Computed values

[HSE] Cr2O(PO4) in C2/c, No. 15: V/N = 11.2 A^3/atom
[r²SCAN+U] FrFeMo2O8 in P-3, No. 147: mean Fe spin magnetic moment including the spin polarization it induces = 5 Bohr magnetons
[r²SCAN] RbSeO3F in Pnma, No. 62: zz component of the F electric-field-gradient tensor in its principal axis system = 20.6 ×10²¹ V/m², asymmetry parameter of the electric field gradient at F = 0.02
[r²SCAN] (0001)-oriented ilmenite-type zinc metatitanate surface, top layer Zn, then 3 O: computed Eg(surface) = 3.48 eV
[r²SCAN+rVV10 with HSE06 band edges] orthorhombic SrN6 (001) on an orthorhombic Zn2SnO4 (001) [spinel (100)] substrate: VBM of SrN6 relative to Zn2SnO4 = 0.374 eV, CBM of SrN6 relative to Zn2SnO4 = 2.47 eV
[r²SCAN] (10-11)-oriented CeZr6Sn16TcO48 surface in P-31m, No. 162: specific surface energy = 1.18 J m⁻²
[r²SCAN+rVV10] film of antifluorite Na2Te (110) on cuprite Cu2O (110), coincidence cell 2: work of separation = 0.993 J m⁻², shortest film–substrate distance = 2.28 Å, potential step due to the interface dipole = -1.44 eV
[r²SCAN+rVV10] AgCuZnSiTe4 in I-4, No. 82: elastic constant C16 = -0.3 GPa
[r²SCAN+rVV10] SrGaAs in Pnma, No. 62: strontium 4d density of states at the Fermi energy per eV per strontium atom = 0.021, gallium 4s density of states at the Fermi energy per eV per gallium atom = 0.025, gallium 4p density of states at the Fermi energy per eV per gallium atom = 0.050, arsenic 4s density of states at the Fermi energy per eV per arsenic atom = 0.004, arsenic 4p density of states at the Fermi energy per eV per arsenic atom = 0.035
[r²SCAN] ScCuP2 in P4/nmm: density of states at the Fermi energy = 0.19 per eV per atom
[MACE-MPA-0 (machine-learned potential)] AlIn4GaP4As2 in Cm, No. 8: ΔEf = -0.30 eV atom⁻¹
[DD-RSH-CAM] niobia in P-1, No. 2, at 12 GPa: computed energy band gap = 4.22 eV [experiment: Nb2O5 (phase not stated) at ambient pressure: band gap 3.4 eV (approximate)]
[r²SCAN] AcFeCoB2 in I-4m2, 57Fe Mössbauer spectrum: iron isomer shift referenced to α-Fe foil = -0.14 mm/s, quadrupole splitting ΔEQ of Fe = 0.91 mm/s, zz component of the Fe electric-field-gradient tensor in its principal axis system = 5.48 ×10²¹ V/m², asymmetry parameter of the electric field gradient at Fe = 0.00, Fe spin moment within the atomic sphere = 0.74 Bohr magnetons
[r²SCAN+rVV10] KAlSe2 in I-42d: computed energy band gap = 3.32 eV
[PBE0] monoclinic hafnium dioxide in P21/c, No. 14, Ca_Hf-Lu_Hf complex (remark: the host may rearrange around Ca_Hf–Lu_Hf(-1); the host may rearrange around Ca_Hf(0)): binding energy Eb (Ca_Hf^{×} + Lu_Hf′ -> (Ca_Hf–Lu_Hf)′, isolated defects minus complex) = 0.43 eV
[PET-OMat-S (machine-learned potential)] KCP in Cc, No. 9 (remark: doubtful: it relaxed to a cell whose proportions differ from the given one's by over 8%): ΔEf = 0.49 eV atom⁻¹
[r²SCAN] LaCuZrN2 in P3m1, No. 156: net spin moment = 0.00 Bohr magnetons per atom
[r²SCAN] CaPtAs in I41md: computed energy band gap = 0.00 eV [experiment: band gap 0 eV (a metal, no gap)]
[r²SCAN] Na6CaCl8 in Fm-3m: bulk-to-shear modulus ratio = 1.58, longitudinal elastic wave velocity (vl) = 4.38 km s⁻¹, transverse speed of sound = 2.57 km s⁻¹, average sound velocity = 2.85 km s⁻¹, Debye temperature (ΘD) = 294 K, lower limit of lattice thermal conductivity = 0.64 W m⁻¹ K⁻¹
[r²SCAN+rVV10] Sc3RhNi2 in P4/mmm, No. 123: density of states N(E) averaged over approximately EF ± 0.2 eV = 0.550 states/eV per atom
[LDA] Ga4AlP5 in I-4m2 (remark: doubtful: it includes the strain energy of another functional's geometry): ΔEf = -0.44 eV atom⁻¹
[r²SCAN] CdZn4Te5 in I-4, No. 82: ΔEf = -0.56 eV atom⁻¹
[r²SCAN] LiThAsO in P4/nmm, No. 129: Eg (r2SCAN, no SOC) = 0.86 eV
[r²SCAN] half-Heusler ThNiSn: bulk modulus K = 105 GPa
[r²SCAN] Li2OsO4 in P-1: CBM effective mass = 7.50 mₑ
[LDA] In2SnPb in I-4m2, +2% uniaxial strain along [010]: V/N = 26.3 A^3/atom
[r²SCAN] Hf2NbRu3 in P4/mmm, No. 123: perceptual lightness L* = 77, CIELAB a* = -1, b* (CIELAB color) = 1, chroma C* = 1
[optB88-vdW] (100)-oriented Ti2VO6 surface in Pnnm, No. 58, 9.3 Å film: work function = 5.35 eV
[SevenNet-0 (machine-learned potential)] LuSnSbO6 in P312, No. 149: lowest zone-centre optic mode frequency (negative when imaginary) = 105.3 cm-1
[HSEsol] Mg3GaN3 in P2/m, No. 10: V/N = 11.9 A^3/atom
[GGA-PBEsol] Sr3CaAg6In2 in Pm: V/N = 25.0 A^3/atom
[r²SCAN] Nb5GaSn2 in I4/mcm, No. 140: 5s orbital population per Sn atom (occupied states) = 1.2, DOS-weighted average of E − EF over occupied Sn 5s states = -8.37 eV, 5p orbital population per Sn atom (occupied states) = 2.8, DOS-weighted average of E − EF over occupied Sn 5p states = -3.27 eV